* CsLuO₂ [No. 15]: DFT-r2SCAN crystallographic density Dx 5.54 g/cc, crystal binding energy relative to isolated atoms 5.30 eV atom⁻¹; vs observed: CsLuO2 (phase not stated): density 7.8 g/cm³
* Ti₂NiSi₂ [No. 127]: DFT-r2SCAN atomic volume 13.7 Å^3/atom
* HfGeSi₂N₄O₂ [No. 1]: DFT-PBE average distance from Hf to its 4 nearest neighbors 2.017 Å
* 312 MAX phase Ti₃GeC₂: DFT-PBEsol logarithmic average phonon frequency ω_log 31.5 meV, electron–phonon coupling constant times mean square phonon energy 462 meV²
* Cu₃Al [No. 59], (001) facet, 4.6 Å film: DFT (LDA) (remark: doubtful: it includes the strain energy of another functional's geometry) E_surf 1.95 J m⁻²
* Cs₂NiAuO₄ [No. 2], double counting: following, kelvin: 600: PBEsol+DMFT at 600 K proportion of states on the magnetic ions at the poorer edge of the DMFT band gap, defined as 0 if the gap is absent or set by a broad band 34 %
* fluorite CdF2 [Fm-3m]: PBEsol+D3 lowest optical phonon frequency at Γ (imaginary shown as negative) 222.9 cm^-1
* Al₃AsS₃ [No. 25], gap: HSE06, wavelength: 589, thickness: 500: r²SCAN with independent particles and HSE06's gap, where absorption reaches 1 per μm (remark: by direct transitions alone, 1.00 eV above the indirect gap) photon energy at α = 1 × 10⁴ cm⁻¹ 3.66 eV
* CaRuSi [P4/nmm]: r²SCAN+rVV10 crystallographic density Dx 4.74 g/cc, E_compound − E_competing phases -60 meV atom⁻¹, crystal binding energy relative to isolated atoms 5.28 eV atom⁻¹, density of states at the Fermi level 0.34 per eV per atom
* ScTiBe2Si2 [P-3m1]: DFT-r2SCAN crystallographic density Dx 3.36 g/cc, crystal binding energy relative to isolated atoms 4.85 eV atom⁻¹, density of states at the Fermi level 0.38 per eV per atom
* ordered Al₀.₇₅Ga₀.₂₅P [No. 215]: DFT-PBEsol E_form -0.53 eV atom⁻¹
* Hg₃SiF₆ [No. 10]: an independent-particle absorption spectrum (r²SCAN, shifted to HSE06's gap) ε∞ (IPA) 4.99, theoretical absorption onset relative to the band gap 0.46 eV
* Li₂MgSnS₄ [No. 7]: HSE06 with spin-orbit coupling theoretical band gap 3.64 eV
* ScIrSn [No. 62]: DFT-r2SCAN net magnetic moment μ 0.00 Bohr magnetons per atom
* YAgO₂ [No. 194]: DFT-PBEsol cell parameter a 3.488 Å, c 12.25 Å, crystallographic density Dx 5.887 g/cc, average nearest-neighbour interatomic distance 2.090 Å
* NiSi [No. 140], no spin: DFT-r2SCAN E_form -0.20 eV atom⁻¹; vs observed: NiSi (Pnma): formation enthalpy -86.3 kJ/mol
* face-centered cubic Pd: vdW-DF2 theoretical band gap 0.00 eV; vs observed: band gap 0 eV (a metal, no gap)
* CsCl-type ScCo: DFT-r2SCAN CIELAB a* − b* -2
* beryllium-doped 4H-SiC with a doping concentration of 10^18 cm⁻³, grown at 1900 °C, an anion share of 0.8 and a hydrogen pressure of 10^0 bar: VASP (PBEsol with hybrid band edges) (remark: hydrogen from H2 or its compound with the anion, whichever gives it the lower chemical potential) compensating charge density (log10 of the value in cm⁻³) 16.98, solute supersaturation Δμ -0.0609 eV
* PbSe, 2D slab, two layers, turned 180°, Pb over a hollow: DFT (LDA) bilayer binding energy 0.308 J m⁻²
* Zr₂Pd₃AgIn₂ [No. 160]: DFT-r2SCAN atomic volume 18.2 Å^3/atom
* B2 TaRu: DFT-PBE crystallographic density Dx 14.65 g/cc, E_compound − E_competing phases 35 meV atom⁻¹, crystal binding energy relative to isolated atoms 7.72 eV atom⁻¹, density of states at the Fermi level 1.74 per eV per atom; vs observed: TaRu (L1_0, P4/mmm): density 14.83 g/cm³
* Li₂NiMnO₄ [No. 119]: r²SCAN+U, harmonic lowest optical phonon frequency at Γ from r2SCAN+U (negative if imaginary) 124 cm^-1, ω_max(Γ) (r2SCAN+U, no LO-TO splitting) 538 cm^-1, wavenumber of the softest cell-doubling mode from r²SCAN+U (negative when imaginary) 83 cm^-1, imaginary soft-mode frequency from r2SCAN with a Hubbard U correction (most negative value, 0 if none) 0 cm^-1, maximum phonon frequency (r2SCAN+U) 567 cm^-1, average phonon frequency (r2SCAN+U) 365 cm^-1
* LiMn₄AsTe₃ [No. 59]: r²SCAN+rVV10 largest local moment 4.14 Bohr magnetons, Js 0.00 T, absolute value of the spin polarization at EF 0.0 %, magnetic energy difference ΔE = E_other − EFM (lowest-energy other order) -295 meV per magnetic atom